Computed values

Calculations on HfSe (No. 187) with PBEsol yield a mean linear thermal expansion coefficient at 300 K of 7.641 10⁻⁶/K, a mean Grüneisen parameter at 300 K of 1.542, a heat capacity at constant pressure at 300 K of 47.74 J/(mol K) and an entropy at 298.15 K of 65.48 J/(mol K).
Calculations on chalcopyrite CuInS2 (I-42d) with PBEsol yield a mean linear thermal expansion coefficient at 300 K of 6.704 10⁻⁶/K, a mean Grüneisen parameter at 300 K of 0.832, a heat capacity at constant pressure at 300 K of 91.88 J/(mol K) and an entropy at 298.15 K of 132.48 J/(mol K).
With PBEsol, we obtain for Ir a mean linear thermal expansion coefficient at 300 K of 6.088 10⁻⁶/K, a mean Grüneisen parameter at 300 K of 2.469, a heat capacity at constant pressure at 300 K of 24.86 J/(mol K) and an entropy at 298.15 K of 35.17 J/(mol K). In experiments on it, the linear thermal expansion coefficient is 6.4 10⁻⁶/K (298 K, CRC Handbook value), the Grüneisen parameter is 1.97, the heat capacity is 6 cal/(mol K) (fcc, 298 K) and the standard entropy is 35.5 J/(mol K) (298.15 K, evaluated compilation).
Calculations on antiperovskite Ti3InC (Pm-3m) with r2SCAN yield a mean linear thermal expansion coefficient at 300 K of 6.972 10⁻⁶/K, a mean Grüneisen parameter at 300 K of 1.395, a heat capacity at constant pressure at 300 K of 108.10 J/(mol K) and an entropy at 298.15 K of 123.25 J/(mol K).
Calculations on Ba$_{2}$ZrSnO$_{6}$ (No. 225) with r2SCAN yield a mean linear thermal expansion coefficient at 300 K of 6.782 10⁻⁶/K, a mean Grüneisen parameter at 300 K of 1.407, a heat capacity at constant pressure at 300 K of 206.9 J/(mol K) and an entropy at 298.15 K of 238.4 J/(mol K).
With r2SCAN, we obtain for Mg$_{2}$CrSO$_{8}$ (No. 38) a mean linear thermal expansion coefficient at 300 K of 11.78 10⁻⁶/K, a mean Grüneisen parameter at 300 K of 1.003, a heat capacity at constant pressure at 300 K of 202.1 J/(mol K) and an entropy at 298.15 K of 188.2 J/(mol K).
With r2SCAN, we obtain for B2 RuAl (Pm-3m) a mean linear thermal expansion coefficient at 300 K of 7.673 10⁻⁶/K, a mean Grüneisen parameter at 300 K of 1.815, a heat capacity at constant pressure at 300 K of 45.78 J/(mol K) and an entropy at 298.15 K of 50.18 J/(mol K).
With PBEsol, we obtain for rock-salt CaTe a mean linear thermal expansion coefficient at 300 K of 15.57 10⁻⁶/K, a mean Grüneisen parameter at 300 K of 1.477, a heat capacity at constant pressure at 300 K of 49.22 J/(mol K) and an entropy at 298.15 K of 80.76 J/(mol K). When it is measured, the standard entropy is 80.8 J/(mol K) (298 K).
With PBEsol, we obtain for PdCu (No. 166) a mean linear thermal expansion coefficient at 300 K of 11.85 10⁻⁶/K, a thermal expansion coefficient across the c axis at 300 K of 11.50 10⁻⁶/K, a thermal expansion coefficient along the c axis at 300 K of 12.56 10⁻⁶/K, a mean Grüneisen parameter at 300 K of 2.170, a heat capacity at constant pressure at 300 K of 49.08 J/(mol K) and an entropy at 298.15 K of 68.10 J/(mol K).
Calculations on NaH (Fm-3m) with PET-OMAD-S (machine-learned potential) (remark: doubtful) yield a mean linear thermal expansion coefficient at 300 K of 45.95 10⁻⁶/K, a mean Grüneisen parameter at 300 K of 1.450, a heat capacity at constant pressure at 300 K of 36.70 J/(mol K) and an entropy at 298.15 K of 39.28 J/(mol K). When NaH (Fm-3m) is measured, the linear thermal expansion coefficient is 64 10⁻⁶/K (300 to 673 K), the heat capacity is 36.4 J/(mol K) (298.15 K, evaluated compilation) and the standard entropy is 40 J/(mol K) (298.15 K, evaluated compilation).
Calculations on tetragonal CaWO$_{4}$ with r2SCAN yield a mean linear thermal expansion coefficient at 300 K of 10.56 10⁻⁶/K, a mean Grüneisen parameter at 300 K of 1.128, a heat capacity at constant pressure at 300 K of 113.52 J/(mol K) and an entropy at 298.15 K of 124.80 J/(mol K). Experimentally, CaWO4 (I41/a) has a linear thermal expansion coefficient of 14.1 10⁻⁶/K (scheelite, polycrystal, 298 to 1123 K, dilatometry), a Grüneisen parameter of 1.177 (tetragonal, 293 K, Hill average of single-crystal elastic constants), a heat capacity of 114.1 J/(mol K) (single crystal, 298.15 K, adiabatic calorimetry) and a standard entropy of 126.4 J/(mol K) (single crystal, 298 K).
With PET-OMAD-S (machine-learned potential), we obtain for Hf$_{3}$SiO$_{8}$ (No. 71) a mean linear thermal expansion coefficient at 300 K of 4.322 10⁻⁶/K, a mean Grüneisen parameter at 300 K of 1.033, a heat capacity at constant pressure at 300 K of 222.8 J/(mol K) and an entropy at 298.15 K of 217.9 J/(mol K).
With r2SCAN, we obtain for CdSiP$_{2}$ (No. 122) a mean linear thermal expansion coefficient at 300 K of 4.668 10⁻⁶/K, a mean Grüneisen parameter at 300 K of 0.706, a heat capacity at constant pressure at 300 K of 85.20 J/(mol K) and an entropy at 298.15 K of 105.24 J/(mol K). Experimentally, it has a linear thermal expansion coefficient of 0 10⁻⁶/K (along c, 300 to 570 K) and a standard entropy of 122.2 J/(mol K).
With PET-OMAD-S (machine-learned potential), we obtain for CaCl2-type PtO$_{2}$ a mean linear thermal expansion coefficient at 300 K of 5.924 10⁻⁶/K, a mean Grüneisen parameter at 300 K of 1.379, a heat capacity at constant pressure at 300 K of 54.00 J/(mol K) and an entropy at 298.15 K of 49.65 J/(mol K).
With PBEsol, we obtain for rock-salt LaSe (Fm-3m) a mean linear thermal expansion coefficient at 300 K of 10.73 10⁻⁶/K, a mean Grüneisen parameter at 300 K of 1.683, a heat capacity at constant pressure at 300 K of 49.86 J/(mol K) and an entropy at 298.15 K of 79.64 J/(mol K). When it is measured, the heat capacity is 11.757 cal/(mol K) (298 K) and the standard entropy is 19.4 cal/(mol K) (298 K).
Calculations on PtAs2 (Pa-3) with PBEsol yield a mean linear thermal expansion coefficient at 300 K of 6.655 10⁻⁶/K, a mean Grüneisen parameter at 300 K of 1.456, a heat capacity at constant pressure at 300 K of 69.87 J/(mol K) and an entropy at 298.15 K of 89.13 J/(mol K).
Calculations on HfSi (No. 225) with r2SCAN yield a mean linear thermal expansion coefficient at 300 K of 7.035 10⁻⁶/K, a mean Grüneisen parameter at 300 K of 1.348, a heat capacity at constant pressure at 300 K of 45.12 J/(mol K) and an entropy at 298.15 K of 58.14 J/(mol K).
Calculations on Ba$_{2}$CaB$_{2}$O$_{6}$ (No. 166) with PBEsol (remark: doubtful: the cell is unstable against strain in DFT) yield a mean linear thermal expansion coefficient at 300 K of 11.08 10⁻⁶/K, a mean Grüneisen parameter at 300 K of 1.193, a heat capacity at constant pressure at 300 K of 196.9 J/(mol K) and an entropy at 298.15 K of 236.5 J/(mol K).
With r2SCAN, we obtain for chalcopyrite MgSiP$_{2}$ a mean linear thermal expansion coefficient at 300 K of 3.171 10⁻⁶/K, a mean Grüneisen parameter at 300 K of 0.455, a heat capacity at constant pressure at 300 K of 82.80 J/(mol K) and an entropy at 298.15 K of 86.80 J/(mol K).
With PET-OMAD-S (machine-learned potential), we obtain for Mg$_{3}$CdSe$_{4}$ (No. 8) a mean linear thermal expansion coefficient at 300 K of 3.611 10⁻⁶/K, a mean Grüneisen parameter at 300 K of 0.345, a heat capacity at constant pressure at 300 K of 186.96 J/(mol K) and an entropy at 298.15 K of 297.76 J/(mol K).
Calculations on antiperovskite Sr$_{3}$SnO with PBEsol yield a mean linear thermal expansion coefficient at 300 K of 15.21 10⁻⁶/K, a mean Grüneisen parameter at 300 K of 1.492, a heat capacity at constant pressure at 300 K of 121.15 J/(mol K) and an entropy at 298.15 K of 195.00 J/(mol K).
Calculations on beta-CoGa (under 6 GPa) with PET-OMAD-S (machine-learned potential) yield a mean linear thermal expansion coefficient at 300 K of 11.11 10⁻⁶/K, a mean Grüneisen parameter at 300 K of 2.046, a heat capacity at constant pressure at 300 K of 46.82 J/(mol K) and an entropy at 298.15 K of 55.38 J/(mol K).
With PBEsol, we obtain for Li$_{3}$Bi (No. 71) a mean linear thermal expansion coefficient at 300 K of 33.80 10⁻⁶/K, a mean Grüneisen parameter at 300 K of 1.514, a heat capacity at constant pressure at 300 K of 93.16 J/(mol K) and an entropy at 298.15 K of 120.80 J/(mol K).
With r2SCAN, we obtain for NbAl$_{3}$ (No. 166) a mean linear thermal expansion coefficient at 300 K of 10.80 10⁻⁶/K, a mean Grüneisen parameter at 300 K of 1.832, a heat capacity at constant pressure at 300 K of 91.20 J/(mol K) and an entropy at 298.15 K of 97.84 J/(mol K).